First-principles data

Formula, Space group, Case, Functional, Remark, Result, experiment
Ra2H2Te, I4/mmm, -, r2SCAN+rVV10, -, ΔE_f -1.15 eV atom⁻¹, -
Al6PSb5, Pmmm, -, r2SCAN, -, electronic density of states near the Fermi level (within about 0.4 eV) 0.457 states/eV per atom, -
CuRu3O12, R3c, -, r2SCAN, -, mass per unit volume 3.19 g cm⁻³, -
Ca3Ni7Zn2, R-3m, -, r2SCAN, -, shortest Ni–Zn distance 2.45 angstrom; nearest-neighbour spacing d(Ni–Ni) 2.48 angstrom; shortest Ca–Ni distance 2.89 angstrom; shortest Ca–Zn distance 2.93 angstrom, -
CoSi3P3, P2_1, temperature: 600 K, r2SCAN, -, median MFP of heat-carrying phonons 68 nm; median group velocity of heat-carrying phonons 4.5 km/s; median relaxation time τ of the heat carriers 13 ps, -
In substituting for Si at the C54-TiSi2(111)/Si(001) interface, -, 1.12×10¹⁴ cm⁻², r2SCAN, a nearly equal site gives another shift; an idealized interface; this method failed its lab check, segregation energy from bulk Si -1.17 eV; E_seg (bulk C54-TiSi2 → interface) -1.57 eV; impurity energy in bulk C54 TiSi2 referenced to bulk Si 0.40 eV; ΔΦ_Bn (doped − undoped) 0.11 eV, -
K3Ag3As2, R-3m, -, MACE-MPA-0 (machine-learned potential), -, average volume per atom 28.6 Å3/atom, volume 27.64 Å³/atom (diffraction)
NbAs(001) [I4_1md] covered by BaNb7O9(001) [P4/mmm], -, -, r2SCAN+rVV10, -, shortest nearest-neighbor distance across the interface 2.16 angstrom, -
monolayer ZrNCl contacted by TiN(100), -, -, r2SCAN+rVV10, -, work of separation without relaxation 0.799 J m-2; vertical separation d_z at the interface 2.769 angstrom; work function Φ of the contact 2.895 eV; vacuum-level shift ΔE_vac upon sheet adsorption 1.720 eV, -
Hf-Cu-Ag compound HfCu4Ag, F-43m, -, r2SCAN, -, DOS at E_F 0.58 per eV per atom, -
YRh3Ge2, P6/mmm, -, r2SCAN, -, avg. Bader vol. (Y) 15.8 Å3; avg. Bader vol. (Rh) 18.8 Å3; avg. Bader vol. (Ge) 14.2 Å3, -
Bi2CoMnO6, C2/c, -, HSE06, -, calculated band gap 2.01 eV, -
ceria (CeO2), -, "+1.5% (111) biaxial strain, out-of-plane dimension fixed", HSE06, -, lowest zone-center optical phonon frequency (negative if imaginary) 241.8 cm^-1, -
Ca3SbTe, Cmce, -, r2SCAN+rVV10, -, CBM effective mass 0.67 m_e, -
V2MnRb2O6Cl2, Iba2, -, r2SCAN+U, -, electric field gradient V_zz at Rb 2.02 ×10²¹ V/m²; electric field gradient asymmetry η at the rubidium nucleus 0.11; Rb NQCC (absolute value) 6.51 MHz; highest ν_NQR(Rb) 3.26 MHz; electric field gradient V_zz at Mn -8.37 ×10²¹ V/m²; electric field gradient asymmetry η at the manganese nucleus 0.36, -
Ru3Si, P4/mmm, -, r2SCAN, -, bulk modulus K 304 GPa, -
yttrium germanide Y4Ge3, I-43d, -, PBEsol, -, average volume per atom 23.8 Å3/atom, -
strontium ruthenium oxide SrRuO3, I4/mcm, -, r2SCAN, -, Ru NQCC (absolute value) 12.7 MHz; highest ν_NQR(Ru) 3.81 MHz, -
Ca3PbSe4, Pmmm, (010) surface, r2SCAN, -, surface formation energy 0.36 J m-2, -
nickel fluoride NiF3, R-3, "(11-20) surface plane, thickness t = 12.0 Å", HISS, doubtful: the result may owe much to the strain of another method's geometry, calculated band gap 2.27 eV, -
SrYB2O6, R-3, -, r2SCAN, -, local magnetic moment on O 0.11 μB, -
SnP2O7, P21/c, -, r2SCAN, -, bulk modulus K 46 GPa, -
rubidium cerium fluoride Rb3CeF7, Cm, -, r2SCAN shifted to the HSE06 gap, -, long-wavelength limit of the optical refractive index n_∞ 1.46; clamped-ion dielectric permittivity ε(∞) 2.13; real part of the complex refractive index at 589 nm 1.48; zero-frequency electronic birefringence Δn(0) 0.007; optical birefringence at 589 nm 0.007; Abbe value 43, -
Zn2Pd2La4BC, I4/mmm, -, PBEsol, -, lowest zone-center optical phonon frequency (negative if imaginary) -26.81 cm^-1, -